First-principles data

AgAlSe2 (silver aluminum selenide) (P3m1, No. 156), +1.5% uniaxial strain along [1-100]; DFT (PBEsol); ΔE vs. the undeformed cell: 1.095 meV atom⁻¹; applied uniaxial stress (σ > 0 for tension): 1.127 GPa
C24H42As2Br2Pd (P-1); r2SCAN+rVV10; modulus of rigidity: 4.8 GPa; tensile modulus: 12.7 GPa; transverse contraction ratio: 0.32; density: 1.86 g/cm³; B: 11.4 GPa; universal anisotropy: 0.84
Pd (Fm-3m), -1.5% biaxial strain in the (111) plane; MEAM (force field); atomic volume: 14.5 Å^3/atom; vs observed: unstrained Pd (Fm-3m): volume = 14.71 Å³/atom (diffraction)
MnSb2F12 (P-1, No. 2); r2SCAN+U+rVV10; unsigned on-site spin magnetic moment (Mn, w/ SOC): 4.28 Bohr magnetons
MnRbICl6 (Cm, No. 8); r2SCAN+U+rVV10 shifted to the HSE06 gap; theoretical onset–gap separation (E_onset − E_gap): 0.00 eV; energy at which direct absorption first reaches 10 per micrometre: 1.37 eV; direct absorption coefficient at 589 nm: 15 per μm; ideal solar cell efficiency for a 0.5 μm thick absorber with direct absorption only: 32.8 %
V3Ta2C4 (C2/m, No. 12); r2SCAN meta-GGA; ε″ (interband, 3 eV): 15; ε″ (interband, 5 eV): 12
V3Ni (Pm-3n); PBEsol+SOC; electronic density of states near the Fermi level (within about 0.2 eV): 1.498 states/eV per atom
Au2Nb (Cmcm, No. 63); PBEsol+DMFT; largest lasting magnetic moment of any d shell in the paramagnetic regime: 0.171 Bohr magnetons; largest instantaneous d-shell magnetic moment: 1.770 Bohr magnetons; quasiparticle mass enhancement: 1.140
BS (R3m); r2SCAN+rVV10 shifted to the HSE06 gap; no(589 nm): 2.59; RI at 589 nm (along c): 2.20
AlBeB3O7 (C2221, No. 20); r2SCAN meta-GGA; hole self-trapping energy: 0.51 eV; position of the hole polaron level relative to the valence band edge: 1.82 eV
LiLa(CN2)2 (P21/m); r2SCAN meta-GGA; distance between the nearest carbon and nitrogen atoms: 1.22 Å; distance between the nearest lithium and nitrogen atoms: 2.06 Å; distance between the nearest lanthanum and nitrogen atoms: 2.59 Å
Ni2BaSi2 (Cmcm, No. 63); r2SCAN meta-GGA; modulus of rigidity: 40 GPa; tensile modulus: 102 GPa
Ni3Sn-type Ni3Zr; r2SCAN meta-GGA; (ρλ)_max (worst transport axis): 49.2 ×10⁻¹⁶ Ω m²
Ga3FeSc3Ge2 (P-62m, No. 189); r2SCAN meta-GGA; maximum spin moment within an atomic sphere: 1.63 Bohr magnetons
LuTaO4 (lutetium tantalate) (I41/a, No. 88), Ta-on-Lu antisite defect (TaLu); r2SCAN with HSE06 band edges (remark: further charges may be stable); (+1/+2) CTL above the VBM: 4.43 eV; (+1/+2) CTL below the CBM: 1.58 eV; (0/+1) CTL above the VBM: 5.05 eV; donor ionization energy (0/+1): 0.96 eV
AuAlTe2 (Cc); r2SCAN+rVV10; ferroelectric switching barrier (upper bound): 29.1 meV atom⁻¹; upper limit on the depth of the polar energy well: -37.1 meV atom⁻¹; energy difference ΔE (non-polar reference minus polar structure): 20.9 meV atom⁻¹